DFT results

| Crystal | Space group | Case | experiment | Theory | Calculated energy gap [eV] |
|---|---|---|---|---|---|
| Ca2MgCo2 | Immm | on the lattice of Ca2MgRh2 | - | HSE | 0.00 |
| InAl2N3 | P3m1 | +2.25% biaxial strain in the (10-10) plane, other dimensions held | - | HSE | 1.93 |
| Sr2CdO3 | P-3m1 | - | - | HSE12 | 4.01 |
| bismuthinite (bismuth sulfide) | - | start: r²SCAN | band gap 1.25 eV (orthorhombic) | GW (G0W0@r2SCAN) | 1.98 |
| Fr2LiLaI6 | Fm-3m | - | - | r2SCAN+rVV10 | 3.52 |
| W3Se2Te4 | P-6m2 | - | - | LDA | 0.34 |
| PbSnPoSe | R3m | - | - | HSE | 0.27 |
| Ta6AlSi | Pm-3 | - | - | HSE | 0.00 |
| In2ZnN | Cmcm | +3% uniaxial strain along [100], other dimensions held | - | N12 | 0.00 |
| Ni15RhSi8O32 | P-1 | - | - | HSE | 2.61 |
| Ga2ScAl3N4P2 | Cm | +1% biaxial strain in the (001) plane | - | r²SCAN | 0.33 |
| Cd2SbCl | I-42d | - | - | r2SCAN+rVV10 | 0.69 |
| chalcopyrite zinc tin nitride | - | at 2.5 GPa | - | evGW0@r2SCAN | 1.03 |
| Na3Pu3VS8 | R-3m | - | - | HSE | 0.00 |
| BaAlCuS3 | Cmcm | - | - | r²SCAN | 1.10 |
| La6MgAg | I4/mmm | - | - | r²SCAN | 0.00 |
| InGeSb | R-3m | - | - | HSE03 | 0.00 |
| Ca2IrZnC | P4/mmm | - | - | HSE | 0.00 |
| chalcostibite CuSbS2 | Pnma | - | optical gap 1.5 eV (surface oxidised to antimony oxide, optical measurements) | optB88-vdW | 0.69 |
| Cs2AgU2S6 | C2/m | - | - | HSE | 0.53 |
| AuV2O6 | P-1 | - | - | HSE | 1.59 |
| Ga2AlN3 | Imm2 | - | Ga2AlN3 (alloy, P63mc): band gap 4.09 eV (film, photoluminescence peak) | HSE | 3.75 |
| Y2BiO2 | I4/mmm | - | band gap 0 eV (a metal, no gap) | HSE | 0.00 |
| oxygen | P4_2/mnm | - | - | r2SCAN+SOC | 1.94 |